Simulation summary

## tetragonal CsPO$_{2}$N$_{2}$H$_{4}$ (space group P4$_{3}$2$_{1}$2)
r2SCAN results
stiffness coefficient c$_{11}$: 37.9 GPa
stiffness coefficient c$_{12}$: 20.0 GPa
stiffness coefficient c$_{13}$: 12.0 GPa
stiffness coefficient c$_{33}$: 39.4 GPa
stiffness coefficient c$_{44}$: 10.4 GPa
stiffness coefficient c$_{66}$: 19.1 GPa

## tetragonal SrCu$_{2}$SiS$_{4}$ (space group P-42$_{1}$m)
PBEsol results
theoretical bandgap: 0.00 eV
measured: SrCu2SiS4 (P3121): band gap 3.04 eV (powder, 295 K, diffuse reflectance)

## tetragonal Mg$_{5}$NiZn$_{4}$ (space group P4/mmm)
r2SCAN results
ε$_{1}$ at 633 nm: -25
imaginary relative permittivity (2nk) at 633 nm: 17

## amorphous Y2O3, W on Y's site, mean over sites
HSE06 results
remark: this method missed its lab check; a learned potential made the glass
vertical charge transition level above the VBM, charge +1 to +2: 2.15 eV
vertical (Franck–Condon) +1 → +2 transition level below the CBM: 3.01 eV
vertical charge transition level above the VBM, charge 0 to +1: 2.57 eV
vertical (Franck–Condon) 0 → +1 transition level below the CBM: 2.59 eV
vertical charge transition level above the VBM, charge 0 to -1: 5.27 eV
vertical (Franck–Condon) 0 → -1 transition level below the CBM: -0.06 eV

## GdZnAsO (space group P4/nmm), at 300 K
r2SCAN results
median group velocity of heat-carrying phonons along the direction of highest thermal conductivity: 1.8 km/s
median lifetime of heat-carrying phonons along the direction of highest thermal conductivity: 8.4 ps

## Ca8BiSb5 (space group I-4)
r2SCAN+rVV10 results
electron occupation of the 5p subshell per antimony atom: 4.8
centre of gravity of the occupied Sb 5p states with respect to the Fermi energy: -1.34 eV

## Pm-3m CsPbBr3(100) on P63/mmc MoTe2(0001)
r2SCAN+rVV10 results
separation work: 0.292 J/m²
minimum interfacial distance: 3.64 angstrom
interface dipole potential step ΔV: 0.162 eV

## tetragonal TaPt$_{6}$Sn (space group P4/mmm)
PBEsol results
V/N: 15.8 Å³/atom

## monoclinic Ca$_{2}$Mn$_{2}$C$_{2}$N (space group C2/m)
r2SCAN results
calcium 3d density of states at the Fermi energy per eV per calcium atom: 0.090
manganese 3d density of states at the Fermi energy per eV per manganese atom: 0.24
carbon 2p density of states at the Fermi energy per eV per carbon atom: 0.10
nitrogen 2p density of states at the Fermi energy per eV per nitrogen atom: 0.028

## triclinic Y$_{8}$Al$_{7}$RhO$_{24}$ (space group P-1)
r2SCAN0 results
V/N: 10.2 Å³/atom

## TiIn2Sn (space group Pmn21)
r2SCAN results
magnetic moment: 0.00 Bohr magnetons per atom

## SrBeGeO4 (space group I-4)
r2SCAN results
valence-band separation E$_{v1}$ − E$_{v2}$: 0.00 eV

## orthorhombic NaCuHf$_{2}$Se$_{5}$ (space group Cmcm)
r2SCAN shifted to the HSE06 gap results
theoretical absorption onset relative to the band gap: 0.46 eV
direct absorption edge (α = 10 μm⁻¹): 2.48 eV
direct-transition absorption coefficient α(589 nm): 5.1 per μm
η$_{max}$ of an ideal 0.5 μm thick solar cell (direct transitions only): 20.0 %

## Pm-3m LaZn(110) on I-42d CuAlTe2(110)
r2SCAN+rVV10 results
remark: this method failed a lab check: work of separation
separation work: 1.48 J/m²

## orthorhombic Ca$_{3}$Rh$_{3}$Zn$_{8}$ (space group Immm)
r2SCAN results
ε$_{2}$^inter(0.5 eV): 115
ε$_{2}$^inter(0.75 eV): 67
ε$_{2}$^inter(1 eV): 39
ε$_{2}$^inter(1.25 eV): 29
ε$_{2}$^inter(1.5 eV): 25
ε$_{2}$^inter(2 eV): 17

## orthorhombic selenium(IV) oxide (SeO$_{2}$) (space group Pmc2$_{1}$)
PET-OMAD-S+D3(BJ) (machine-learned potential) results
V/N: 13.5 Å³/atom
measured: SeO2 (P42/mbc): volume 14.58 Å³/atom (139 K, diffraction)